Simulation summary

We ran DFT-r2SCAN on Ba₂Mg₃Ga [R3̄m] and found that its energy above the convex hull is 66 meV per atom, its cohesion energy is 2.18 eV per atom, its N(EF) is 0.80 per eV per atom, its unenhanced Sommerfeld coefficient γ is 11.28 mJ/(mol K²) and its density ρ is 3.72 g/cm3.

When Fe4Cd3Ge [P4/mmm] (on the lattice of Fe4Al3Ge) is calculated with PBEsol+DMFT, the electronic heat capacity coefficient is 123.28 mJ/(mol K²).

When MnFe3 [I4/mmm] is calculated with DFT-r2SCAN, the energy above the convex hull is 121 meV per atom, the cohesion energy is 4.18 eV per atom, the N(EF) is 0.63 per eV per atom, the unenhanced Sommerfeld coefficient γ is 5.96 mJ/(mol K²) and the density ρ is 7.33 g/cm3.

When SrPd₅Ga₂ [Immm] is calculated with DFT-r2SCAN, the energy above the convex hull is 23 meV per atom, the cohesion energy is 4.16 eV per atom, the N(EF) is 0.28 per eV per atom, the unenhanced Sommerfeld coefficient γ is 5.28 mJ/(mol K²) and the density ρ is 8.82 g/cm3.

When IrRu₃ [P6₃/mmc] is calculated with DFT-r2SCAN, the direction-averaged CLTE at 300 K is 5.967 10⁻⁶/K, the mode-averaged Grüneisen parameter at T = 300 K is 2.195, the heat capacity Cp at 300 K is 96.04 J/(mol K) and the entropy at 298.15 K is 117.32 J/(mol K).

When orthorhombic strontium molybdate(IV) (SrMoO3) (-0.75% uniaxial strain along [001]) is calculated with PBEsol+DMFT, the electronic heat capacity coefficient is 6.115 mJ/(mol K²). In the lab, SrMoO3 (Imma) shows a Sommerfeld coefficient of 7.9 mJ/(mol K²) (roughly, from the heat capacity, on single crystals).

When Rb2UPuS4 [P2/m] is calculated with r²SCAN+rVV10, the cohesion energy is 4.82 eV per atom, the N(EF) is 0.33 per eV per atom, the unenhanced Sommerfeld coefficient γ is 6.24 mJ/(mol K²), the density ρ is 5.70 g/cm3 and the energy of formation including the spin-orbit interaction is -1.837 eV per atom.

When Rb2GeS3 [C2/m] is calculated with r²SCAN+rVV10, the S_vib at 50 K is 43.2 J/(mol K), the S_vib at 100 K is 99.6 J/(mol K), the S_vib at 200 K is 178.8 J/(mol K), the S_vib at 298 K is 232.8 J/(mol K), the S_vib at 600 K is 333.0 J/(mol K) and the S_vib at 1000 K is 408.6 J/(mol K).

When Ba5PI5 [C2/m] is calculated with r²SCAN+rVV10, the energy above the convex hull is 32 meV per atom, the cohesion energy is 3.74 eV per atom, the N(EF) is 0.44 per eV per atom, the unenhanced Sommerfeld coefficient γ is 11.4 mJ/(mol K²), the density ρ is 4.70 g/cm3 and the energy of formation including the spin-orbit interaction is -1.734 eV per atom.

We ran DFT-r2SCAN on zinc sulfide (ZnS) [P6₃mc] and found that its S_vib at 50 K is 6.2 J/(mol K), its S_vib at 100 K is 18.6 J/(mol K), its S_vib at 200 K is 41.6 J/(mol K), its S_vib at 298 K is 58.8 J/(mol K), its S_vib at 600 K is 91.8 J/(mol K) and its S_vib at 1000 K is 116.8 J/(mol K). In experiments on ZnS (F-43m), the standard entropy is 57.7 J/(mol K) (298 K, more stable of two crystalline forms).

We ran DFT-r2SCAN on Ti₂Se₃ [P3̄1c] and found that its energy above the convex hull is 2 meV per atom, its cohesion energy is 4.75 eV per atom, its N(EF) is 0.32 per eV per atom, its unenhanced Sommerfeld coefficient γ is 3.75 mJ/(mol K²) and its density ρ is 5.38 g/cm3.

When BaAgCuCl₅ [C2/c] is calculated with r²SCAN+U+rVV10, the energy above the convex hull is 64 meV per atom, the N(EF) is 0.26 per eV per atom, the unenhanced Sommerfeld coefficient γ is 4.80 mJ/(mol K²) and the density ρ is 3.91 g/cm3.

When MnCo [P-6m2] is calculated with DFT-r2SCAN, the entropy at 298.15 K is 49.42 J/(mol K).

When rhombohedral Ir₃Te₈ is calculated with DFT-PBEsol, the lowest zone-centre optic mode frequency (negative when imaginary) is 59.20 cm^-1, the direction-averaged CLTE at 300 K is 8.349 10⁻⁶/K, the mode-averaged Grüneisen parameter at T = 300 K is 1.178, the heat capacity Cp at 300 K is 269.5 J/(mol K) and the entropy at 298.15 K is 433.3 J/(mol K).

We ran DFT-r2SCAN on MgAlB₄ [Pbam] and found that its energy above the convex hull is 44 meV per atom, its cohesion energy is 5.15 eV per atom, its N(EF) is 0.08 per eV per atom, its unenhanced Sommerfeld coefficient γ is 1.14 mJ/(mol K²) and its density ρ is 2.81 g/cm3.

We ran DFT-r2SCAN on Hf2CS [R3m] and found that its energy above the convex hull is 18 meV per atom, its cohesion energy is 7.29 eV per atom, its N(EF) is 0.08 per eV per atom, its unenhanced Sommerfeld coefficient γ is 0.80 mJ/(mol K²), its density ρ is 11.22 g/cm3 and its energy of formation including the spin-orbit interaction is -1.469 eV per atom.